DFT results

compound & space group & system & theory & remark & surface ionization energy [eV] & experiment \\
\hline
MgCdTe2 & Pmn21 & (010) surface, ending in MgTe over MgTe, from the bulk band edges & hybrid DFT (HSE06) & - & 6.1 & - \\
(10-12) h-BaTiO$_{3}$ surface & - & 2 O termination above Ba$_{3}$O$_{3}$ (out of Ba$_{4}$O$_{4}$), Ti and O, from the bulk band edges & hybrid DFT (HSE06) & - & 5.8 & - \\
LiCaUF8 & I-4 & (101) surface, ending in Li over F, from the bulk band edges & hybrid DFT (HSE06) & - & 7.4 & - \\
(110) BeCd$_{2}$O$_{3}$ surface & Cmc2$_{1}$ & 5.0 Å slab & DFT (r2SCAN) & - & 5.6 & - \\
(110) K$_{2}$HgSnS$_{4}$ surface & I-42m & - & r2SCAN+rVV10 & - & 3.9 & - \\
(301) FeSbO$_{2}$F$_{2}$ surface & C2/c & FeSbO$_{2}$F$_{2}$ termination above FeSbO$_{2}$F$_{2}$, from the bulk band edges & r2SCAN+U & - & 7.1 & - \\
Cu2Ga2TeS3 & C2 & (001) surface, ending in S over Ga, from the bulk band edges & DFT (r2SCAN) & - & 5.5 & - \\
cubic ZrO2 & Fm-3m & (211) surface, ending in half a plane of ZrO2 over ZrO2, from the bulk band edges & DFT (r2SCAN) & - & 6.6 & - \\
(0001) ordered InTe$_{0.5}$Se$_{0.5}$ surface & P-6m2 & Te termination above In, from the bulk band edges & r2SCAN+rVV10 & - & 5.1 & - \\
(111) Na$_{2}$Ir(OH)$_{6}$ surface & P-1 & 3 H termination above 3 O, from the bulk band edges & r2SCAN+rVV10 & - & 3.3 & - \\
(100) orthorhombic SnSe surface & Pnma & - & DFT (r2SCAN) & - & 4.8 & surface ionisation energy 4.92 eV (orthorhombic (GeS-type, Pnma), (100) face, XPS secondary cut-off) \\
(110) ordered Cd$_{0.875}$Zn$_{0.125}$Te surface & F-43m & Te termination above a half-occupied layer of Cd$_{4}$Te$_{2}$ and Cd$_{3}$ZnTe$_{4}$, from the bulk band edges & hybrid DFT (HSE06) & - & 5.9 & - \\
(1-10) Ca$_{2}$Al$_{3}$O$_{6}$F surface & P-1 & - & r2SCAN+rVV10 & - & 6.1 & - \\
(01-12) BaNiF$_{6}$ surface & R-3m & F termination above 2 F, from the bulk band edges & hybrid DFT (HSE06) & - & 10.5 & - \\
NaLiCO3 & P1 & (011) surface, ending in Na over O, from the bulk band edges & DFT (r2SCAN) & - & 5.1 & - \\
(110) AgAlO$_{2}$ surface & Pna2$_{1}$ & AlO termination above O, from the bulk band edges & DFT (r2SCAN) & - & 6.7 & - \\
Ag2GaBS4 & I-4 & (110) surface, ending in S over AgGa, from the bulk band edges & hybrid DFT (HSE06) & - & 6.4 & - \\
(100) tetragonal Mg$_{2}$TiO$_{4}$ surface & - & Mg$_{3}$TiO$_{4}$ termination above 2 O and 2 Mg, from the bulk band edges & hybrid DFT (HSE06) & - & 7.9 & - \\
(11-20) Pb$_{2}$CdSeTe$_{2}$ surface & P3m1 & 4.4 Å slab & HISS & - & 5.6 & - \\
Mo$_{4}$S$_{5}$Se$_{2}$Te & Pm & ultrathin sheet, 3 monolayers & rVV10 & doubtful & 4.3 & - \\
(110) Na$_{2}$Zn$_{2}$O$_{3}$ surface & P4$_{3}$2$_{1}$2 & - & DFT (r2SCAN) & - & 4.3 & - \\
LaTaO4 & C2/c & (010) surface, ending in 2 O over La, from the bulk band edges & hybrid DFT (HSE06) & - & 7.9 & - \\
(110) AlTiNbO$_{6}$ surface & P4$_{2}$nm & 3 O termination above Al$_{2}$Ti$_{2}$Nb$_{2}$O$_{6}$, from the bulk band edges & DFT (r2SCAN) & - & 7.6 & - \\
(0001) FeAl$_{2}$F$_{9}$ surface & P-3m1 & a half-occupied layer of F termination above Al, from the bulk band edges & hybrid DFT (HSE06) & - & 13.0 & - \\